First-principles data

tetragonal silicon ditelluride (SiTe2) (I4/mcm), at 1.5 GPa; DFT-LDA; mean atomic volume: 25 Å³ per atom
rhombohedral Ag3SF (R3); r2SCAN meta-GGA; spontaneous electric polarisation (Ps): 7.0 μC/cm2; upper bound on the polarization switching barrier: 11.7 meV per atom; polar well depth ΔE per atom (upper bound): 11.7 meV per atom; upper bound on the ideal switching field: 21.3 MV/cm; energy of the nonpolar reference structure relative to the polar phase: 11.7 meV per atom
tetragonal C12H16AgClN4O6 (P-421c); r2SCAN+rVV10; slope of Eg versus pressure: -20.9 meV/GPa; computed bandgap volume deformation potential αV: 0.28 eV; computed direct band gap deformation potential ∂Eg,dir/∂ln V: 0.16 eV; bulk modulus: 13.6 GPa
triclinic copper(II) arsenate (Cu3(AsO4)2) (P-1); r2SCAN meta-GGA; number of electrons in occupied 3d states per Cu atom: 9.2; centroid of the occupied Cu 3d PDOS (E_VBM = 0): -1.92 eV; number of electrons in occupied 4s states per As atom: 0.5; centroid of the occupied As 4s PDOS (E_VBM = 0): -9.46 eV; number of electrons in occupied 4p states per As atom: 1.2; centroid of the occupied As 4p PDOS (E_VBM = 0): -5.60 eV
RbLiHfS3 (Cmcm), S vacancy, site 8f at 0 0.38 0.54, in the growth that favours it most; r2SCAN with HSE06 band edges (remark: further charges may be stable); defect formation energy of the +2 charge state for EF at the valence band edge: -2.49 eV
cubic Pt7Ag (Fm-3m); PET-OMat-S (machine-learned potential); isotropic aggregate VP: 3.916 km s⁻¹; polycrystalline shear wave velocity: 1.691 km s⁻¹; Debye temperature (elastic): 226.9 K
Rh3Te8 (R-3), (10-11) surface; RPBE; *OH adsorption energy ΔE from RPBE: 0.66 eV; *OOH adsorption energy ΔE from RPBE: 3.91 eV; E_ads(OH) − E_ads(OOH) (RPBE): -3.25 eV
orthorhombic yttrium tantalate (YTaO4) (Cmc21), +1.5% uniaxial strain along [001]; PET-MAD-S 1.6+D3(BJ) (machine-learned potential); mean atomic volume: 13 Å³ per atom; vs measured: unstrained YTaO4 (P2/c): volume 12.22 Å³/atom (diffraction)
Ba2ZnSbTe5 (Cmc21); r2SCAN+rVV10; shear modulus: 14.0 GPa; modulus of elasticity in tension: 36.7 GPa; Poisson's ratio σ: 0.31; crystallographic density Dx: 5.79 g/cm³; bulk modulus: 30.2 GPa; AU: 0.55
Mg17Al12 (I-43m), dilute Sn solute; r2SCAN meta-GGA (remark: it replaces Al; with a chemical potential of 0.0 eV for the replaced atom); enthalpy of solution from the pure element: 0.08 eV
rhombohedral Ca4ZrTa3N8 (R-3m); r2SCAN meta-GGA; mean Ca Bader volume: 11.3 Å^3; mean Zr Bader volume: 10.8 Å^3; mean Ta Bader volume: 10.9 Å^3; mean N Bader volume: 13.5 Å^3
trigonal Mg3La3AuIn2 (P31m), neutral Mg-on-In antisite defect (Mg_In), 27-atom cell, from the pure elements; HSE06 hybrid DFT (remark: doubtful: it includes the strain energy of another functional's geometry); formation enthalpy: 1.5 eV